Computed values

r2SCAN run on Ru5PtGa6 (space group Immm) finished: energy above hull = 0.0 meV/atom, cohesive energy = 4.94 eV/atom, states at Fermi level = 0.50 per eV per atom, unenhanced Sommerfeld coefficient = 14.2 mJ/(mol K²), density = 11.38 g/cm³, formation energy with spin-orbit coupling = -0.412 eV/atom
PBEsol+DMFT run on MgSc₃Ni₂ (space group P4/mmm), (110) surface, t_film = 4.4 Å finished: electronic heat capacity coefficient γ = 11.106 mJ/(mol K²)
r2SCAN run on MgMnHfSe₄ (space group Imma) finished: vibrational entropy (50 K) = 37.8 J/(mol K), vibrational entropy (100 K) = 102.2 J/(mol K), vibrational entropy (200 K) = 200.2 J/(mol K), vibrational entropy (298 K) = 265.3 J/(mol K), vibrational entropy (600 K) = 383.6 J/(mol K), vibrational entropy (1000 K) = 472.5 J/(mol K)
PBEsol+DMFT run on MoFe₂ScN (space group P4/mmm) (remark: not the ground state) finished: electronic heat capacity coefficient γ = 49.935 mJ/(mol K²)
r²SCAN+rVV10 run on a-Si₂₇.₆Al₆.₉O₆₅.₅ (remark: a learned potential made the glass) finished: vibrational entropy at 300 K = 1.70 k_B per atom, zero-point energy = 102 meV/atom
r2SCAN run on Cu2ScInO4 (space group P-3m1) finished: vibrational entropy (50 K) = 18.4 J/(mol K), vibrational entropy (100 K) = 55.2 J/(mol K), vibrational entropy (200 K) = 124.8 J/(mol K), vibrational entropy (298 K) = 182.4 J/(mol K), vibrational entropy (600 K) = 304.8 J/(mol K), vibrational entropy (1000 K) = 402.4 J/(mol K)
r2SCAN run on ordered Sr₀.₅Ca₀.₅Ag₅ (space group Pmmm) finished: energy above hull = 3 meV/atom, cohesive energy = 2.88 eV/atom, states at Fermi level = 0.35 per eV per atom, unenhanced Sommerfeld coefficient = 4.98 mJ/(mol K²), density = 7.88 g/cm³
r²SCAN+U run on perovskite YTiO3 (space group Pnma) finished: volume at 300 K = 11.77 Å³/atom, density at 300 K = 5.22 g/cm³, static bulk modulus = 186 GPa, bulk modulus at 0 K = 180 GPa, bulk modulus at 300 K = 175 GPa, heat capacity at constant pressure at 300 K = 100.5 J/(mol K) [lab value: volume = 11.55 Å³/atom (293 K, diffraction), bulk modulus = 163 GPa (GdFeO3-type perovskite, isothermal, from high-pressure compression)]
PBEsol+DMFT run on Ti₆C₃SO (space group C2) finished: electronic heat capacity coefficient γ = 12.40 mJ/(mol K²)
r2SCAN run on Sr2ZnRuO6 (space group C2/m) finished: energy above hull = 11 meV/atom, cohesive energy = 4.91 eV/atom, states at Fermi level = 0.46 per eV per atom, unenhanced Sommerfeld coefficient = 10.9 mJ/(mol K²), density = 5.94 g/cm³
r2SCAN run on Nb₃InC (space group Cmcm) finished: energy above hull = 57 meV/atom, cohesive energy = 6.23 eV/atom, states at Fermi level = 0.52 per eV per atom, unenhanced Sommerfeld coefficient = 6.10 mJ/(mol K²), density = 8.23 g/cm³
r²SCAN+rVV10, harmonic run on Ba₃V₂O₈ (space group R3̄m) finished: top of the phonon spectrum by r2SCAN = 938 cm⁻¹, vibrational entropy at 298 K by r2SCAN = 330 J/(mol K), most imaginary phonon (negative, or 0 if there is none) by r2SCAN = 0 cm⁻¹, harmonic heat capacity per volume at 298 K by r2SCAN with dispersion forces = 2.066 MJ/(m³·K)
r2SCAN run on HfSnO₄ (space group I4₁md) finished: vibrational entropy (50 K) = 7.2 J/(mol K), vibrational entropy (100 K) = 28.2 J/(mol K), vibrational entropy (200 K) = 74.4 J/(mol K), vibrational entropy (298 K) = 115.2 J/(mol K), vibrational entropy (600 K) = 204.6 J/(mol K), vibrational entropy (1000 K) = 277.2 J/(mol K)
r²SCAN, harmonic, at constant volume run on TaW₂B (space group Pmmn) finished: harmonic heat capacity at 298 K by r2SCAN = 84.0 J/(mol K)
PBEsol run on GeSi₁₁ (space group Pmm2) finished: lowest optical phonon at the zone centre (negative if imaginary) = 93.05 cm⁻¹, mean linear thermal expansion coefficient at 300 K = 2.234 10⁻⁶/K, mean Grüneisen parameter at 300 K = 0.370, heat capacity at constant pressure at 300 K = 242.9 J/(mol K), entropy at 298.15 K = 251.4 J/(mol K)
r2SCAN run on Ag₂Au₈In₃ (space group C2/m) finished: energy above hull = 74 meV/atom, cohesive energy = 3.19 eV/atom, states at Fermi level = 0.33 per eV per atom, unenhanced Sommerfeld coefficient = 10.1 mJ/(mol K²), density = 14.24 g/cm³, formation energy with spin-orbit coupling = -0.084 eV/atom
PET-MAD, harmonic, on a structure that the potential relaxed and DFT didn't run on Ba2AgAu6 (space group C2) finished: ratio of the lowest phonon gap's upper edge to its lower (1 if there is no gap) by a learned potential = 1, zero-point energy by a learned potential = 14.1 meV per atom, vibrational entropy at 298 K by a learned potential = 478.8 J/(mol K)
PBEsol+DMFT run on rutile VO₂ (space group P4₂/mnm) finished: electronic heat capacity coefficient γ = 21.522 mJ/(mol K²)
r2SCAN run on TiIr₆Al₅ (space group Immm) finished: energy above hull = 21 meV/atom, cohesive energy = 6.48 eV/atom, states at Fermi level = 0.25 per eV per atom, unenhanced Sommerfeld coefficient = 7.0 mJ/(mol K²), density = 13.48 g/cm³, formation energy with spin-orbit coupling = -1.003 eV/atom
PBEsol+DMFT run on BaPdAg₂Ga₄ (space group R3̄m) finished: electronic heat capacity coefficient γ = 8.888 mJ/(mol K²)
r²SCAN+rVV10 run on AgScP₂S₆ (space group P3̄1c) finished: static bulk modulus = 25 GPa, bulk modulus at 0 K = 24 GPa, bulk modulus at 300 K = 21 GPa, heat capacity at constant pressure at 300 K = 216 J/(mol K), specific heat at 300 K = 0.530 J/(g K)
r2SCAN run on Y₂Cu₂Ga₃ (space group Cmcm) finished: energy above hull = 34 meV/atom, cohesive energy = 4.06 eV/atom, states at Fermi level = 0.55 per eV per atom, unenhanced Sommerfeld coefficient = 9.17 mJ/(mol K²), density = 6.56 g/cm³
r2SCAN run on pseudocubic Si₃P₄ (space group P4̄3m) finished: vibrational entropy (50 K) = 6.3 J/(mol K), vibrational entropy (100 K) = 30.1 J/(mol K), vibrational entropy (200 K) = 89.6 J/(mol K), vibrational entropy (298 K) = 140.7 J/(mol K), vibrational entropy (600 K) = 249.9 J/(mol K), vibrational entropy (1000 K) = 336.0 J/(mol K)
r2SCAN run on Ag₆Al (space group C2/m) finished: energy above hull = 27 meV/atom, cohesive energy = 2.99 eV/atom, states at Fermi level = 0.26 per eV per atom, unenhanced Sommerfeld coefficient = 4.27 mJ/(mol K²), density = 9.44 g/cm³